| Formula | Symmetry | Case | Functional | Remark | Result |
|---|---|---|---|---|---|
| copper(II) oxide (CuO) | I4/m | (100) face, 3.4 Å film | HSE06 | doubtful: it includes the strain energy of another functional's geometry | γ_surf 0.3 J/m^2 |
| ordered Cs1.5Rb0.5AuP | Pm | -3% biaxial strain in the (001) plane | PBEsol | - | lowest zone-center optical phonon frequency (negative if imaginary) 40.53 cm⁻¹ |
| β-magnesium molybdate | - | - | a hybrid's calculation of manganese's light (HSE06 ΔSCF on r²SCAN+U's structure, scaled to measurement) | - | Mn²⁺ photoluminescence (PL) energy 1.623 eV |
| potassium plumbite (K2PbO2) | P-1 | - | r2SCAN | - | average volume of potassium atoms by Bader partitioning 21.3 Å^3; average volume of lead atoms by Bader partitioning 33.9 Å^3; average volume of oxygen atoms by Bader partitioning 18.0 Å^3 |
| ordered In0.25Ga0.75N | P3m1 | - | r2SCAN | - | computed electronic band gap E_g in the nonpolar reference state 1.31 eV |
| SnIn2CaO6 | R3 | at 9 GPa | HISS | - | V/N 12 Å³ per atom |
| In4Au3Ca2Si2 | Cmmm | - | r2SCAN | - | volume-specific absorption cross-section σ_abs/V of a small sphere in H₂O (400–700 nm) 16 μm²/μm³; volume-specific absorption cross-section σ_abs/V of a small sphere in H₂O (700–1350 nm) 6.0 μm²/μm³ |
| sinoite (disilicon dinitride oxide) | - | interstitial gold atom | DD-RSH-CAM | further charges may be stable | (2+/1+) level relative to the valence band maximum 0.49 eV; (2+/1+) level's depth below the conduction band minimum 7.64 eV; (1+/0) level relative to the valence band maximum 4.83 eV; (1+/0) level's depth below the conduction band minimum 3.30 eV; (0/1-) level relative to the valence band maximum 5.51 eV; (0/1-) level's depth below the conduction band minimum 2.63 eV |
| SrBa2Te3 | P-3m1 | - | r²SCAN + SOC | - | Seebeck coefficient α at 900 K without doping -338 μV/K |
| Al3Ru6Nb2Ti | C2/m | gallium at the aluminum position (site 2 of 2), 1 in 6 | r²SCAN+rVV10+SOC | - | electronic density of states near the Fermi level (within about 0.4 eV) 0.469 states/eV per atom |
| AlAuLa | Pnma | - | r2SCAN | - | stiffness matrix element C44 41.9 GPa; stiffness matrix element C55 25.7 GPa; stiffness matrix element C66 26.5 GPa |
| Co3Fe | P63/mmc | - | r2SCAN | - | computed VBM–CBM gap 0.0 eV |